Calculated properties

* orthorhombic Ta2TiSi6 (space group C222, #21): r2SCAN lightness in the CIE L*a*b* color space 76, CIE a* -3, b* value -1, C*_ab 4
* monoclinic CrP2O8 (space group C2/c, #15): r2SCAN effective DOS N_v (T = 300 K) 2.1e+20 cm^-3, valence-band separation E_v1 − E_v2 within the VBM spin channel 0.00 eV, energy spacing ΔE between the α- and β-spin valence-band tops 0.73 eV
* tetragonal Na2SiMoN4 (space group I-4, #82): vdW-DF-C09 theoretical bandgap energy 2.12 eV
* tetragonal Al4GaSc5 (space group P4/mmm, #123): r2SCAN plasma energy ħω_p 3.39 eV, v_F,rms 4.75 ×10⁵ m/s, ρλ 21.5 ×10⁻¹⁶ Ω m², ħω_p,min 3.09 eV, largest intraband plasma frequency 3.53 eV, resistivity scaling figure of merit ρλ for the best axis 20.3 ×10⁻¹⁶ Ω m²
* ZnCdTe2 (space group P-4m2), 2 + 2 superlattice: r2SCAN lattice thermal conductivity (κ_xx + κ_yy + κ_zz)/3 at room temperature 4.953 W/(m K), phonon thermal conductivity κ_ph in the plane normal to c at room temperature 5.498 W/(m K), lattice thermal conductivity κ_L along c at room temperature 3.862 W/(m K), average κ_L at room temperature (isotopically pure) 5.058 W/(m K); vs experiment: Cd0.5Zn0.5Te (alloy, F-43m): thermal conductivity 2.473 W/(m K) (295 K, photopyroelectric diffusivity and effusivity)
* BaCu2Si (space group Pmmn): HSE06 theoretical bandgap energy 0.00 eV
* RbKCsTiOF5 (space group Imm2): HSE06 enthalpy of formation -3.08 eV per atom
* cubic RaPo (space group Fm-3m, #225), temperature: 300: r2SCAN maximum directional lattice thermal conductivity at room temperature from the Boltzmann transport equation with r2SCAN 5.05 W/(m K), average LTC at room temperature excluding isotope scattering, from r2SCAN Boltzmann transport calculations 5.05 W/(m K), r2SCAN BTE 4ph share of heat-carrying phonon scattering at room temperature 23.5 %, Λ_50 at room temperature (phonon BTE, r2SCAN) 33.7 nm, κ_lat along the a axis at room temperature from the phonon Boltzmann equation in r2SCAN 5.05 W/(m K), lattice contribution to the thermal conductivity along b at room temperature (Boltzmann transport, r2SCAN meta-GGA) 5.05 W/(m K)